DFT results

[PBEsol] Mn-Co-Sn compound Mn2CoSn in F-43m, biaxially strained by -1% in the (111) plane (remark: doubtful: a reported test of magnetic order or of stability may not show what is said of it): net magnetic moment μ = 0.8 μ_B/atom [observed: unstrained Mn2CoSn (F-43m): saturation moment per atom 0.745 μB (polycrystal, 5 K, SQUID)]